PBEsol+DMFT at 600 K with a fixed double counting, paramagnetic gives pyrite cobalt disulfide an Eg (DMFT, paramagnetic) of 0.0 eV, a DMFT mass enhancement of 2.7, a Sommerfeld coefficient γ per formula unit from DMFT of 17.3 mJ/(mol K²), a largest DMFT instantaneous local moment m_inst along the spin quantisation axis of 1.53 Bohr magnetons and a largest long-time local moment (z component, paramagnetic DMFT) of 0.8 Bohr magnetons. When it is measured, the band gap is 0 eV (a metal, no gap) and the Sommerfeld coefficient is 21 mJ/(mol K²) (ferromagnetic state). a learned potential, quasi-harmonic to first order, at constant pressure, on a structure that the potential relaxed and DFT didn't predicts that yttrium monocarbide (YC) [Pnma, orthorhombic] has a Cp at 300 K (MLIP) of 41.8 J/(mol K). harmonic phonons (r²SCAN+U, with PBEsol+U's Born charges) gives alpha-CrF6Li3 a ratio of upper to lower edge of the lowest phonon band gap (r2SCAN+U, 1 if no gap) of 1, a phonon zero-point energy EZP from r2SCAN with a Hubbard U correction of 60.8 meV/atom, a vibrational entropy at 298 K (r2SCAN+U) of 194 J/(mol K) and a harmonic lattice specific heat at T = 298 K at the r²SCAN+U level of 200 J/(mol K). GGA-PBEsol predicts that rock salt calcium telluride (CaTe) has an average linear CTE at 300 K of 15.55 ppm/°C, a Grüneisen parameter at 300 K of 1.477, a Cp(300 K) of 49.22 J/(mol K) and a S_298.15 of 80.98 J/(mol K). Measurements on CaTe (Fm-3m) find a standard entropy of 80.8 J/(mol K) (B1, 298.15 K). a learned potential, harmonic, on a structure that the potential relaxed and DFT didn't predicts that Tc4TiZr5 [P4/mmm, tetragonal] has an edge ratio ν_high/ν_low of the lowest-lying vibrational band gap predicted by an ML potential (1 for a gapless spectrum) of 1.08, a zero-point vibrational energy (ZPVE) from a machine-learning interatomic potential of 29.5 meV/atom and a harmonic lattice entropy at 298 K from ML force field phonons of 336 J/(mol K). r²SCAN, quasi-harmonic to first order, at constant pressure, with the electrons' part, if any predicts that Al9Au [Cmcm, orthorhombic] has a Cp(300 K) from r2SCAN of 235 J/(mol K). PET-OMAD-S (machine-learned potential) predicts that Ag2Lu [I4/mmm, tetragonal] has a S_298.15 of 134.70 J/(mol K). PBEsol, harmonic predicts that Cu2ZnZr [Fm-3m, cubic] (element: Zn) has an ω_upper/ω_lower for the first phonon band gap (PBEsol, 1 if none) of 1.05, a PBEsol zero-point energy of 27.8 meV/atom, a vibrational contribution to the entropy at T = 298 K from DFT-PBEsol of 143.2 J/(mol K), a PBEsol zinc phonon band center of 146 1/cm, a Zn-sublattice mean force constant with the PBEsol functional of 86 N/m and a one-dimensional root mean square displacement of zinc atoms at 0 K (PBEsol) of 0.0439 Å. GGA-PBEsol gives RbS2Sc [R-3m, rhombohedral] a wavenumber of the lowest-lying optical phonon at the Brillouin zone centre (negative if imaginary) of 87.86 1/cm, an average linear CTE at 300 K of 14.80 ppm/°C, a linear thermal expansivity normal to the c-axis at 300 K of 13.53 ppm/°C, an αc at 300 K of 17.35 ppm/°C, a Grüneisen parameter at 300 K of 1.413 and a Cp(300 K) of 94.40 J/(mol K). PBEsol, quasi-harmonic to first order, at constant pressure gives Si2Th3 [P4/mbm, tetragonal] a Cp at 300 K (PBEsol) of 121.5 J/(mol K). PBEsol, harmonic, at constant volume predicts that BaF6Pb2 [P-3m1, trigonal] has a harmonic Cv(298 K) from PBEsol of 211.5 J/(mol K). GGA-PBEsol predicts that rock-salt SrO [Fm-3m] (at 9 GPa) has an average linear CTE at 300 K of 7.774 ppm/°C, a Grüneisen parameter at 300 K of 1.339, a Cp(300 K) of 44.14 J/(mol K) and a S_298.15 of 49.60 J/(mol K). Experimentally, SrO (Fm-3m) at ambient pressure has a Grüneisen parameter of 1.74 and a heat capacity of 45 J/(mol K) (298 K). Experimentally, SrO (NaCl type, Fm-3m) has a linear thermal expansion coefficient of 13.7 10⁻⁶/K (mean coefficient on heating, labelled alpha-1000). Experimentally, SrO (cubic, Fm-3m) at ambient pressure has a standard entropy of 55.5 J/(mol K) (298 K). self-consistent phonons (a learned potential corrected by r²SCAN+rVV10, on DFT's structure as the potential relaxed it when warm) predicts that KScTe2 [R-3m] (temperature: 300) has a SCPH vibrational entropy S_vib at 300 K (r2SCAN-corrected potential) of 162.8 J/(mol K) and a lowest temperature of dynamical stability from SCPH with an r2SCAN-corrected MLIP of 0.0 K. PBEsol, harmonic, at constant volume gives FeGd2MgO6 [R-3, rhombohedral] a harmonic Cv(298 K) from PBEsol of 194 J/(mol K). r²SCAN, harmonic, at constant volume predicts that BeCN2 [Cmc21, orthorhombic] has a harmonic vibrational heat capacity at 298 K calculated with r2SCAN of 42.8 J/(mol K). GGA-PBEsol predicts that rhodium (Rh) has an average linear CTE at 300 K of 7.712 ppm/°C, a Grüneisen parameter at 300 K of 2.294, a Cp(300 K) of 24.69 J/(mol K) and a S_298.15 of 30.71 J/(mol K). In the lab, it shows a linear thermal expansion coefficient of 8.4 10⁻⁶/K (fcc), a Grüneisen parameter of 2.26, a heat capacity of 25.1 J/(mol K) (293 K) and a standard entropy of 31.8 J/(mol K) (fcc, 298 K).